Calculated properties

Crystal & Space group & System & experiment & Theory & Remark & Result \\
\hline
Na4CrTi3S8 & R3m & - & - & r2SCAN meta-GGA & - & energy above hull 12 meV/atom; cohesive energy 4.35 eV/atom; density 3.10 g/cm³ \\
Y$_{2}$Co$_{2}$Te & P6$_{3}$/mmc, No. 194 & - & - & r2SCAN meta-GGA & - & wavelength (dip in reflectance) 400 nm; reflectance (dip in reflectance) 40 % \\
Mg3HgS4 & Pmn21 & Mg vacancy, site 4b at 0.25 0.67 0.0 & - & r2SCAN with HSE06 band edges & further charges may be stable & unpaired electrons (charge +3) 1; unpaired electrons (charge +2) 0.00; unpaired electrons (charge -1) 1; unpaired electrons (charge -2) 0.00 \\
La$_{8}$Bi$_{5}$Se & I-4, No. 82 & - & - & r2SCAN+rVV10 & - & nearest neighbours (La–Se) 3.06 Å; nearest neighbours (La–Bi) 3.23 Å \\
Sc3SiC & P4/mbm & - & - & r2SCAN meta-GGA & - & net moment 0.00 μB/atom \\
TiPd5Zn4 & P4/mmm & - & - & r2SCAN meta-GGA & - & bulk modulus 162 GPa \\
SrHg2InBi & C2/m & +1% biaxial strain in the (010) plane & - & r2SCAN meta-GGA & - & lattice constant a 12.93 Å; lattice constant b 5.098 Å; lattice constant c 10.31 Å; density 9.078 g/cm³; mean distance to the nearest neighbour 3.000 Å; shortest distance from Sr to its first shell of neighbours 3.354 Å \\
AlTa3N4 & Pm-3m & (110) surface, ending in half a plane of Ta2N2 over AlTaN2 & - & r2SCAN meta-GGA & - & tensile surface stress averaged over directions 5.9 N/m \\
BaCoIrP$_{2}$ & I-4m2, No. 119 & - & - & r2SCAN meta-GGA & - & colour CIELAB (L*) 67; colour CIELAB (a*) 10; colour CIELAB (b*) 0.00; colour CIELAB (C*) 10 \\
Zn$_{2}$GeSiN$_{4}$ & P2$_{1}$, No. 4 & silicon monovacancy & - & r2SCAN with HSE06 band edges & further charges may be stable & emission width at 300 K (hole capture at charge 0) 0.52 eV \\
IrIn$_{2}$O$_{6}$ & Pnnm, No. 58 & neutral indium monovacancy, 36-atom supercell & - & HSE06 hybrid DFT & doubtful: the run may have ended in a false, metastable or unconverged electronic or spin state & density of states within about 0.4 eV of the Fermi level 0.133 states/eV per atom \\
Nb2Co2AlSb & I-42d & - & - & r2SCAN meta-GGA & - & strongest infrared line 259 cm-1; strongest infrared line's intensity 1806 km/mol; total infrared intensity 4983 km/mol; highest polar longitudinal frequency 350 cm-1 \\
double perovskite NaBa$_{2}$ReO$_{6}$ & - & - & - & r2SCAN meta-GGA & - & energy of formation -2.55 eV/atom \\
tetragonal CuGaSe$_{2}$(110) grown on cubic SrTiO$_{3}$(110) & - & - & - & r2SCAN+rVV10 with HSE06 band edges & - & valence offset (film less substrate) 2.69 eV; conduction offset (film less substrate) 0.716 eV \\
Sn$_{2}$OF$_{5}$ & C2/m, No. 12 & - & - & r2SCAN meta-GGA & - & Frohlich binding (hole) 326 meV; Frohlich binding (electron) 144 meV \\
HfPtSi & Pnma, No. 62 & (013) slab & - & DFT-LDA & - & work function 4.58 eV \\
LiInMo$_{3}$O$_{8}$ & P3m1, No. 156 & lithium-site vanadium & - & r2SCAN with HSE06 band edges & further charges may be stable & zero phonon line (electron capture at charge +2) 1.46 eV; relaxation energy (electron capture at charge +2) 0.30 eV; mean phonon energy (electron capture at charge +2) 64 meV; lower bound on the Huang Rhys factor (electron capture at charge +2) 4.7; classical barrier to nonradiative capture (electron capture at charge +2) 1.11 eV; emission peak if radiative (electron capture at charge +2) 1.16 eV \\
Nb$_{2}$TeS$_{3}$ & Pm, No. 6 & - & - & r2SCAN+rVV10 & - & electron mass (along b) 1.5 m_e; electron mass (along a) 3.0 m_e; electron mass (normal to the ab plane) 44 m_e \\
Ti4AgGa5 & P4/mmm & - & - & r2SCAN meta-GGA & - & colour CIELAB (L*) 75; colour CIELAB (a*) 2; colour CIELAB (b*) 1; colour CIELAB (C*) 2 \\
ReB2 & P63/mmc & - & ReB2 (hexagonal ReB2 type, P63/mmc): shear modulus = 273 GPa (295 K, resonant ultrasound spectroscopy), Young's modulus = 661 GPa (295 K, resonant ultrasound spectroscopy) & PET-OMAD-S (machine-learned potential) & - & shear modulus (Hill average) 134.8 GPa; Young's modulus (Hill average) 354.9 GPa; elastic constant C11 569.2 GPa; elastic constant C12 184.1 GPa; elastic constant C13 189.0 GPa; elastic constant C33 631.8 GPa \\
K$_{2}$Cu(CO$_{3}$)$_{2}$ & Fdd2, No. 43 & - & - & HSE06 hybrid DFT & - & electronic permittivity 2.47; refractive index 1.57; birefringence 0.173; reflectance below the gap 0.049; electronic polarisability 12.1 Å³ per formula unit \\
MgMnO$_{2}$ & R-3m, No. 166 & - & - & r2SCAN+U & - & volume 10.1 Å³/atom \\
TlBeScS3 & Cmcm & - & - & r2SCAN with spin–orbit coupling & - & valence spin splitting 0.00 meV; valence spin splitting coefficient α 0.00 eV Å; conduction spin splitting 0.00 meV; conduction spin splitting coefficient α 0.00 eV Å \\
NiRh4Ir & Cmc21 & - & - & r2SCAN meta-GGA & - & mean Bader basin volume (Ni) 10.2 Å³; mean Bader basin volume (Rh) 13.8 Å³; mean Bader basin volume (Ir) 15.3 Å³ \\
Na$_{4}$ScRh$_{3}$O$_{8}$ & R-3m, No. 166 & - & - & r2SCAN shifted to the HSE06 gap & - & refractive index at 589 nm (across c) 2.35; refractive index at 589 nm (along c) 2.06 \\
Mn$_{2}$GaB$_{6}$ & R-3m, No. 166 & - & - & GGA-PBEsol & - & volume 8.1 Å³/atom \\
KBa$_{4}$Sb$_{3}$O & I4/mcm, No. 140 & n-type carriers & - & HSE06 with spin–orbit coupling & - & Seebeck coefficient at 300 K (doping 1e+18 per cm³) -700 μV/K; Seebeck coefficient at 300 K (doping 1e+19 per cm³) -501 μV/K; Seebeck coefficient at 300 K (doping 1e+20 per cm³) -303 μV/K; Seebeck coefficient at 300 K (doping 1e+21 per cm³) -98 μV/K \\
CuAg8 & P-31m & - & - & r2SCAN meta-GGA & - & mean interband ε2 from 800 to 2500 nm 1.2 \\
Cu2MnHfS4 & I-42m & - & - & r2SCAN meta-GGA & - & mean phonon frequency (Cu) 107 cm-1; mean phonon frequency (Mn) 158 cm-1; mean phonon frequency (Hf) 119 cm-1; mean phonon frequency (S) 264 cm-1 \\
Na4InBr5 & - & (100) film, about 14 Å thick ({310} on the underlying cubic axes) & - & HISS & - & ionization energy 4.59 eV \\
NiSi$_{2}$/CdS(10-10) interface & - & - & - & r2SCAN meta-GGA & - & interface energy 0.97 J/m² \\
EuMgZnN$_{2}$ & P3m1, No. 156 & - & - & r2SCAN meta-GGA & - & net moment 1.40 μB/atom \\